Crystal & Space group & System & Theory & Remark & Result & experiment \\
\hline
Na (111)/CdF2 (111) junction & - & - & r2SCAN+rVV10 & - & minimum distance across the interface d_min 2.15 Å; potential step due to the interface dipole -1.58 eV & - \\
Y2NiAl8 & #123 & - & r2SCAN meta-GGA & - & V_zz at the Y nucleus 0.52 ×10²¹ V/m²; quadrupole asymmetry parameter for yttrium 0.00 & - \\
HfSnS3 & #62 & Nb atom occupying a Hf lattice site (Nb_{Hf}) & DD-RSH-CAM & - & (+/0) level relative to the valence band maximum 0.79 eV; (+/0) level's depth below the conduction band minimum 1.03 eV; (0/-) level relative to the valence band maximum 1.20 eV; (0/-) level's depth below the conduction band minimum 0.62 eV; (-/2-) level relative to the valence band maximum 1.71 eV; (-/2-) level's depth below the conduction band minimum 0.11 eV & - \\
USbSe4 & C2/m & - & r2SCAN+rVV10 & - & energy above the convex hull 52 meV atom⁻¹; atomization energy per atom 4.12 eV per atom; mass per unit volume 6.37 g/cm³; SOC-corrected formation energy -0.864 eV per atom & - \\
ScHf2Zn9 & #12 & (100) surface, 4.2 Å film & r2SCAN+SOC & doubtful: it includes the strain energy of another functional's geometry & γ_surf 1.56 J/m² & - \\
ottemannite Sn2S3 & Pnma & (100) surface, ending in Sn (out of SnS) over S (out of SnS), S, Sn (out of SnS), S (out of SnS) and SnS, from the bulk band edges & r2SCAN+rVV10 & - & valence band maximum below the vacuum level 4.79 eV & Sn2S3 (Pnma): surface ionisation energy 4.66 eV (single crystal, 300 K, XPS) \\
ordered Ba0.5Ca1.5Ni & #12 & - & r2SCAN+rVV10 & - & average QTAIM atomic volume of Ba 36.3 Å^3; average QTAIM atomic volume of Ca 28.1 Å^3; average QTAIM atomic volume of Ni 34.4 Å^3 & - \\
Cu2AuAlS4 & #121 & - & r2SCAN meta-GGA & - & shortest Al–S bond length 2.26 Å; shortest Cu–S bond length 2.28 Å; shortest Au–S bond length 2.45 Å & - \\
B3N2P & I-4m2 & -1.6% uniaxial strain along [110] & GAM & - & average volume per atom 7.6 Å³ per atom & - \\
beta-cristobalite-type germania & #122 & - & HSE06 hybrid DFT & - & calculated lowest direct bandgap 6.00 eV; mass per unit volume 3.50 g/cm³; energy relative to the most stable decomposition products 10 meV atom⁻¹ & GeO2 (phase not stated): density 4.2 g/cm³; GeO2 (rutile, P42/mnm): optical gap 5.35 eV (direct-allowed transition) \\
rutile SnO2 & P42/mnm & Ga on Sn's site next to Sb on Sn's site & PBE0 & - & E_b for Ga_{Sn}^+ + Sb_{Sn}^+ ⇌ (Ga_{Sn}-Sb_{Sn})^2+ (energy released on pairing) -0.19 eV; E_b for Ga_{Sn}^0 + Sb_{Sn}^+ ⇌ (Ga_{Sn}-Sb_{Sn})^+ (energy released on pairing) 0.15 eV; E_b for Ga_{Sn}^- + Sb_{Sn}^+ ⇌ (Ga_{Sn}-Sb_{Sn})^0 (energy released on pairing) 0.46 eV & - \\
wurtzite mercuric selenide & #186 & - & PET-MAD-S 1.6 (machine-learned potential) & - & relative energy vs. the P63/mmc polymorph -90.70 meV atom⁻¹ & - \\
low-barium disilicate & - & - & r2SCAN meta-GGA & - & high-frequency dielectric constant ε_∞ 2.63 & - \\
LiBrF4 & #15 & - & r2SCAN meta-GGA & - & valence-band separation E_v1 − E_v2 0.03 eV & - \\
MgHfN2 & Pnma & - & r2SCAN meta-GGA & - & minimum optical phonon frequency ω_min at the Γ point (imaginary modes negative) 84.22 cm^-1; mean phonon thermal conductivity κ_ph at a temperature of 300 K 24.56 W m-1 K-1; isotropic average of the lattice thermal conductivity tensor at room temperature in the absence of isotopic disorder 24.98 W m-1 K-1 & - \\
LiNiPO4 (lithium nickel phosphate) & #62 & - & RPBE & - & unit-cell edge length a 10.255 Å; b-axis length 6.020 Å; unit-cell edge length c 4.780 Å & a = 10.02 Å (olivine, orthorhombic Pnma, Pnma setting, on the paper's own axes) \\